[MACE-MPA-0 (machine-learned potential)] Mg₅TeSe₄ (Immm, #71): minimum optical phonon frequency ω_min at the Γ point (imaginary modes negative) = 55.72 1/cm
[r2SCAN+D3(BJ)] O (I4/mmm, #139), at 6 GPa: cell parameter a = 2.293 Å, lattice parameter c = 6.963 Å, ρ = 2.902 g cm⁻³, relative volume variation = -11.38 % [lab value: O2 (solid, Pm-3n) at ambient pressure: density = 1.359 g/cm³ (solid at melting point)]
[r²SCAN] B20 NiSi (P213): phonon energy at 50% accumulation of the 77 K electrical resistivity = 16 meV
[r2SCAN+rVV10 shifted to the HSE06 gap] lanthanum yttrium scandium sulfide LaY₂ScS₆ (R3, #146): RI at 589 nm (polarization ⊥ c) = 2.56, n_c(589 nm) = 2.53
[r²SCAN] intermetallic TaRh₂ (Pnma, #62), at 600 K: cubic anharmonicity of the forces at classical thermal amplitudes as a percentage of the harmonic term = 21, 100 × τ_4ph⁻¹/τ_total⁻¹ for heat-carrying modes = 11, 100 × κ_C/(κ_P + κ_C) = 15
[r²SCAN] La5Pt4Au (Immm): small-sphere absorption in water over the 400–700 nm range = 24 μm²/μm³, small-sphere absorption in water over the 700–1350 nm range = 4.1 μm²/μm³
[r²SCAN] Ho(CH₃ON)₂(HCO₂)₃ (C2, #5): high-frequency dielectric constant = 2.56, lattice contribution to the permittivity ε_latt = 3.69, refr. index = 1.60, optical birefringence = 0.043, below-bandgap Fresnel reflectance = 0.053, α_e = 19.9 Å³ per formula unit
[r²SCAN] tantalum iridium silicide TaIrSi (Pnma, #62), (1 0 0) surface, terminated by a half layer of Ta over Ta: electron work function = 4.05 eV
[r²SCAN] magnesium sulfide MgS (R3m, #160), on the lattice of MgSe (remark: doubtful: two programs disagree under PBEsol): minimum optical phonon frequency ω_min at the Γ point (imaginary modes negative) = 89.09 1/cm
[PET-OMAD-S (machine-learned potential)] intermetallic Y₃CuZn₂ (P4/mmm, #123): minimum optical phonon frequency ω_min at the Γ point (imaginary modes negative) = 73.74 1/cm
[r²SCAN] strontium aluminum oxide SrAl₄O₇ (C2/c, #15): atomic volume = 13.1 Å^3/atom [lab value: volume = 13.03 Å³/atom (diffraction)]
[r²SCAN] intermetallic Ti₅Ga₂Sn (I4/mcm, #140): number of 3d electrons per titanium atom in filled states = 2.9, occupied Ti 3d band centre relative to E_F = -1.39 eV, number of 4s electrons per gallium atom in filled states = 1.2, occupied Ga 4s band centre relative to E_F = -6.70 eV, number of 4p electrons per gallium atom in filled states = 2.6, occupied Ga 4p band centre relative to E_F = -2.46 eV
[HSE06] K₂Hf₃O₆(O₂) (P2₁/m, #11): static k value = 10.8
[r²SCAN] titanium tantalum nitride TiTaN₃ (R3c, #161): incompressibility = 258 GPa
[HSE06] Sc2O2Te (P63/mmc): calculated E_gap = 0.55 eV
[r²SCAN] zirconium iron iridium silicide Zr₂FeIr₃Si₄ (P4̄m2, #115): abs(m_spin) on Fe (SOC) = 1.82 Bohr magnetons
[r²SCAN] intermetallic TiCrRuGa (F4̄3m, #216), 99Ru Mössbauer spectrum: Ru Mössbauer isomer shift with respect to ruthenium metal = -0.28 mm/s, Ru quadrupole coupling constant = 0.00 mm/s
[rigid-ion Morse (force field)] ilmenite-type MnGeO₃: atomic volume = 10.5 Å^3/atom [lab value: MnGeO3 (Pbca): volume = 12.20 Å³/atom (diffraction)]
[r²SCAN] LiAc₂SbO₆ (C2/m, #12): formation energy = -2.87 eV atom⁻¹
[r²SCAN] intermetallic SrSn₃ (R3̄m, #166): plasma frequency = 3.35 eV, Fermi velocity v_F (rms) = 5.69 ×10⁵ m/s, λ × ρ_0 = 27.7 ×10⁻¹⁶ Ω m², smallest principal plasma frequency = 3.26 eV, maximum plasma frequency = 3.51 eV, resistivity–mean free path product along the best axis = 25.7 ×10⁻¹⁶ Ω m²
[r2SCAN+rVV10 with HSE06 band edges] C32H28F6N8O4Zn (P-1), Cl on F's site, site 2i at 0.5 1.0 0.66: acceptor level (0/-1) above E_v = 4.28 eV, acceptor level (0/-1) below E_c = 0.99 eV, double acceptor level (-1/-2) above E_v = 4.83 eV
[r²SCAN] platinum indium arsenide Pt₂In₂As (P3m1, #156), (011̄1) surface (remark: perhaps lowered by a distortion): specific surface energy = 0.58 J m-2
[r²SCAN] scandium hafnium silicide ScHfSi (Pmc2₁, #26): net spin moment = 0.00 Bohr magnetons per atom
[r2SCAN+U+rVV10 shifted to the HSE06 gap] CrBr3 (R-3): RI at 589 nm (polarization ⊥ c) = 2.36, n_c(589 nm) = 2.24